Simulation summary

We ran DFT-r2SCAN on SnNbTa (I4mm) and found that its ħω_p is 4.10 eV, its root-mean-square Fermi velocity is 5.73 ×10⁵ m/s, its figure of merit ρ_0λ is 17.9 ×10⁻¹⁶ Ω m², its smallest intraband plasma frequency is 3.91 eV, its ω_p,max is 4.45 eV and its ρλ product along the best axis is 15.4 ×10⁻¹⁶ Ω m². When PmNd₄Ce₃N₈ (R-3m) is calculated with DFT-r2SCAN, the ħω_p is 2.19 eV, the root-mean-square Fermi velocity is 2.80 ×10⁵ m/s, the figure of merit ρ_0λ is 34.8 ×10⁻¹⁶ Ω m², the smallest intraband plasma frequency is 2.00 eV, the ω_p,max is 2.27 eV and the ρλ product along the best axis is 32.1 ×10⁻¹⁶ Ω m². When AuZr₃N (Pm-3m) is calculated with DFT-r2SCAN, the ħω_p is 3.79 eV, the root-mean-square Fermi velocity is 4.16 ×10⁵ m/s and the figure of merit ρ_0λ is 14.6 ×10⁻¹⁶ Ω m². We ran DFT-r2SCAN on Pt₂Pd₅Fe (Pbam) and found that its ħω_p is 4.77 eV, its root-mean-square Fermi velocity is 3.81 ×10⁵ m/s, its figure of merit ρ_0λ is 10.7 ×10⁻¹⁶ Ω m², its smallest intraband plasma frequency is 4.44 eV, its ω_p,max is 5.17 eV and its ρλ product along the best axis is 8.92 ×10⁻¹⁶ Ω m². When Pd₆ZrSr (P4/mmm) is calculated with DFT-r2SCAN, the ħω_p is 3.64 eV, the root-mean-square Fermi velocity is 5.66 ×10⁵ m/s, the figure of merit ρ_0λ is 22.5 ×10⁻¹⁶ Ω m², the smallest intraband plasma frequency is 3.48 eV, the ω_p,max is 3.94 eV and the ρλ product along the best axis is 22.2 ×10⁻¹⁶ Ω m². When Ni₂ScGe₂Si (I4/mmm) is calculated with DFT-r2SCAN, the ħω_p is 4.46 eV, the root-mean-square Fermi velocity is 4.94 ×10⁵ m/s, the figure of merit ρ_0λ is 12.9 ×10⁻¹⁶ Ω m², the smallest intraband plasma frequency is 3.74 eV, the ω_p,max is 4.78 eV and the ρλ product along the best axis is 11.1 ×10⁻¹⁶ Ω m². When Sn₃Pd₅Ca (Cmcm) is calculated with DFT-r2SCAN, the ħω_p is 3.31 eV, the root-mean-square Fermi velocity is 4.62 ×10⁵ m/s, the figure of merit ρ_0λ is 22.7 ×10⁻¹⁶ Ω m², the smallest intraband plasma frequency is 2.87 eV, the ω_p,max is 3.61 eV and the ρλ product along the best axis is 19.7 ×10⁻¹⁶ Ω m². We ran DFT-r2SCAN on GaRh₂Fe₄Si (P-4m2) and found that its ħω_p is 4.74 eV, its root-mean-square Fermi velocity is 4.15 ×10⁵ m/s, its figure of merit ρ_0λ is 11.1 ×10⁻¹⁶ Ω m², its smallest intraband plasma frequency is 4.70 eV, its ω_p,max is 4.82 eV and its ρλ product along the best axis is 10.9 ×10⁻¹⁶ Ω m². We ran DFT-r2SCAN on Hf2Ti4Al3N3 (C2/c) and found that its ħω_p is 2.59 eV, its root-mean-square Fermi velocity is 2.90 ×10⁵ m/s, its figure of merit ρ_0λ is 23.0 ×10⁻¹⁶ Ω m², its smallest intraband plasma frequency is 2.14 eV, its ω_p,max is 2.93 eV and its ρλ product along the best axis is 18.9 ×10⁻¹⁶ Ω m². We ran DFT-r2SCAN on Pd4Cu5Ge (P-1) and found that its ħω_p is 5.21 eV, its root-mean-square Fermi velocity is 7.15 ×10⁵ m/s, its figure of merit ρ_0λ is 13.7 ×10⁻¹⁶ Ω m², its smallest intraband plasma frequency is 4.12 eV, its ω_p,max is 6.34 eV and its ρλ product along the best axis is 9.63 ×10⁻¹⁶ Ω m². When Co₅Ca₂Ge₄ (Fmmm) is calculated with DFT-r2SCAN, the ħω_p is 2.20 eV, the root-mean-square Fermi velocity is 3.04 ×10⁵ m/s, the figure of merit ρ_0λ is 34.9 ×10⁻¹⁶ Ω m², the smallest intraband plasma frequency is 1.22 eV, the ω_p,max is 3.31 eV and the ρλ product along the best axis is 18.1 ×10⁻¹⁶ Ω m². As measured, HfN (Fm-3m) has a plasma energy of 8.01 eV (film, 295 K, Drude-Lorentz fit to published optical spectra). When HfN (hafnium(III) nitride) (P6₃/mmc) is calculated with DFT-r2SCAN, the ħω_p is 5.46 eV, the root-mean-square Fermi velocity is 7.67 ×10⁵ m/s, the figure of merit ρ_0λ is 12.9 ×10⁻¹⁶ Ω m², the smallest intraband plasma frequency is 3.72 eV, the ω_p,max is 7.87 eV and the ρλ product along the best axis is 6.11 ×10⁻¹⁶ Ω m².